* AgRh₂Y₃ (space group P4/mmm, #123): r2SCAN meta-GGA lowest optical-branch frequency at the BZ center (negative for an imaginary mode) 57.57 cm⁻¹
* ZrIrCuIn (space group F-43m): optPBE-vdW lowest optical-branch frequency at the BZ center (negative for an imaginary mode) 86.17 cm⁻¹
* Cs2Zn2AsSb (space group P-6m2): PET-OMat-S (machine-learned potential) lowest optical-branch frequency at the BZ center (negative for an imaginary mode) 35.33 cm⁻¹
* ordered W₀.₇₅Mo₀.₂₅Ta₂ (space group Immm, #71), 16 GPa: EAM (force field) lowest optical-branch frequency at the BZ center (negative for an imaginary mode) 67.90 cm⁻¹
* CdGa2Te2Se2 (space group C2): GGA-PBEsol lowest optical-branch frequency at the BZ center (negative for an imaginary mode) 51.74 cm⁻¹
* ZrHfGe₂As₂ (space group P4mm, #99): GGA-PBEsol lowest optical-branch frequency at the BZ center (negative for an imaginary mode) 86.10 cm⁻¹
* InGa4BP6 (space group P3m1): r2SCAN meta-GGA lowest optical-branch frequency at the BZ center (negative for an imaginary mode) 46.68 cm⁻¹, average lattice thermal conductivity at 300 K 8.332 W/(m K), 300 K lattice thermal conductivity (LTC) transverse to the c axis 8.584 W/(m K), directionally averaged lattice thermal conductivity at 300 K without isotope scattering 8.492 W/(m K)
* NaRb₂P (space group P6₃/mmc, #194): r2SCAN meta-GGA lowest optical-branch frequency at the BZ center (negative for an imaginary mode) 51.44 cm⁻¹
* NbPd6Sn (space group P4/mmm): GGA-PBEsol lowest optical-branch frequency at the BZ center (negative for an imaginary mode) 92.90 cm⁻¹, ρab (phonon-limited, 300 K) 35.45 μΩ-cm, phonon contribution to the c-axis resistivity at 300 K 35.91 μΩ-cm, electron-phonon coupling constant λ 0.261, electron mean free path at 300 K 6.464 nm
* Ta2O5 (space group Cmmm), +1.8% shear strain between [100] and [010]: r2SCAN meta-GGA lowest optical-branch frequency at the BZ center (negative for an imaginary mode) -31.84 cm⁻¹
* ordered Hg₀.₂₅Cd₀.₇₅Se (space group P4̄3m, #215): Stillinger-Weber (force field) lowest optical-branch frequency at the BZ center (negative for an imaginary mode) 83.32 cm⁻¹
* Al₂CO (space group R3̄m, #166), under biaxial strain of +1% in the (112̄0) plane: HSE06 hybrid DFT lowest optical-branch frequency at the BZ center (negative for an imaginary mode) 150.2 cm⁻¹
* ordered Mg₀.₇₅Cd₀.₂₅Se (space group R3̄m, #166): GGA-PBEsol lowest optical-branch frequency at the BZ center (negative for an imaginary mode) 63.25 cm⁻¹, average ε∞ 7.677, average lattice thermal conductivity at 300 K 2.208 W/(m K), 300 K lattice thermal conductivity (LTC) transverse to the c axis 2.253 W/(m K), lattice thermal conductivity κL along c at 300 K 2.118 W/(m K), directionally averaged lattice thermal conductivity at 300 K without isotope scattering 2.232 W/(m K)
* AuNiTaTi (space group P4mm, #99): GGA-PBEsol lowest optical-branch frequency at the BZ center (negative for an imaginary mode) 110.7 cm⁻¹, ρab (phonon-limited, 300 K) 11.99 μΩ-cm, phonon contribution to the c-axis resistivity at 300 K 22.21 μΩ-cm, electron-phonon coupling constant λ 0.232, electron mean free path at 300 K 9.144 nm
* Al₅PBi₂Sb₂ (space group R3m, #160), under biaxial strain of +1.6% in the (0001) plane: r2SCAN meta-GGA lowest optical-branch frequency at the BZ center (negative for an imaginary mode) 31.26 cm⁻¹
* Ti₂Hf₂O (space group P3̄m1, #164), in the unit cell of Hf₂Zr₂O: HISS lowest optical-branch frequency at the BZ center (negative for an imaginary mode) 60.15 cm⁻¹
* H₂GaCl₅ (space group P1, #1): DFT-LDA lowest optical-branch frequency at the BZ center (negative for an imaginary mode) 61.45 cm⁻¹
* Ba₄N₂HI (space group R3̄m, #166): optB88-vdW lowest optical-branch frequency at the BZ center (negative for an imaginary mode) 25.93 cm⁻¹
* SnSSe (space group Cc, #9): r2SCAN meta-GGA lowest optical-branch frequency at the BZ center (negative for an imaginary mode) 52.73 cm⁻¹, average lattice thermal conductivity at 300 K 1.984 W/(m K), directionally averaged lattice thermal conductivity at 300 K without isotope scattering 2.016 W/(m K)
* MgGaTlSe2Te2 (space group C2): GGA-PBEsol lowest optical-branch frequency at the BZ center (negative for an imaginary mode) 47.37 cm⁻¹
* MgZnO2 (space group Pmc21): r2SCAN meta-GGA lowest optical-branch frequency at the BZ center (negative for an imaginary mode) 99.43 cm⁻¹, average lattice thermal conductivity at 300 K 33.09 W/(m K), directionally averaged lattice thermal conductivity at 300 K without isotope scattering 35.51 W/(m K)
* ordered In₀.₂Ga₀.₈N (space group I4̄, #82): r2SCAN meta-GGA lowest optical-branch frequency at the BZ center (negative for an imaginary mode) 160.5 cm⁻¹, average lattice thermal conductivity at 300 K 80.50 W/(m K), 300 K lattice thermal conductivity (LTC) transverse to the c axis 81.10 W/(m K), lattice thermal conductivity κL along c at 300 K 79.31 W/(m K), directionally averaged lattice thermal conductivity at 300 K without isotope scattering 89.80 W/(m K) [experiment: In0.2Ga0.8N (alloy, P63mc): thermal conductivity 4.7 W/(m K) (film, doped, 125 nm, along c, 295 K, time-domain thermoreflectance)]
* Ga₂BaO₄ (space group Pnma, #62): SevenNet-0 (machine-learned potential) lowest optical-branch frequency at the BZ center (negative for an imaginary mode) 40.27 cm⁻¹
* AlMoW₄ (space group P4/mmm, #123): HISS lowest optical-branch frequency at the BZ center (negative for an imaginary mode) 77.65 cm⁻¹
* Cd₄MgS₂Se₃ (space group Imm2, #44), under biaxial strain of +3% in the (001) plane: r2SCAN meta-GGA lowest optical-branch frequency at the BZ center (negative for an imaginary mode) 38.90 cm⁻¹, average ε∞ 5.673, static refractive index n(0) averaged over directions 2.382
* GaIn₃Se₃S (space group Cm, #8), +1.5% [001] uniaxial strain, lateral dimensions fixed: SevenNet-0+D3(BJ) (machine-learned potential) lowest optical-branch frequency at the BZ center (negative for an imaginary mode) 30.02 cm⁻¹
* clausthalite (PbSe), (110) plane strained biaxially by +1%, remaining dimensions unchanged: rev-vdW-DF2 lowest optical-branch frequency at the BZ center (negative for an imaginary mode) 31.65 cm⁻¹
* LaLuCo2Si2 (space group Imma), +1.2% uniaxial strain along [100]: r2SCAN meta-GGA lowest optical-branch frequency at the BZ center (negative for an imaginary mode) 91.52 cm⁻¹
* Hg₈S₃SeTe₄ (space group P3m1, #156): PET-OMat-S (machine-learned potential) lowest optical-branch frequency at the BZ center (negative for an imaginary mode) 10.80 cm⁻¹
* Nb3Co (space group Pm-3n): MACE-MPA-0 (machine-learned potential) lowest optical-branch frequency at the BZ center (negative for an imaginary mode) 134.8 cm⁻¹
* Si₅CGe₄ (space group I4̄m2, #119): MACE-MPA-0 (machine-learned potential) lowest optical-branch frequency at the BZ center (negative for an imaginary mode) 72.59 cm⁻¹
* CGe₁₃ (space group I4̄m2, #119): r2SCAN meta-GGA lowest optical-branch frequency at the BZ center (negative for an imaginary mode) 52.35 cm⁻¹, average lattice thermal conductivity at 300 K 16.90 W/(m K), 300 K lattice thermal conductivity (LTC) transverse to the c axis 19.22 W/(m K), directionally averaged lattice thermal conductivity at 300 K without isotope scattering 18.30 W/(m K)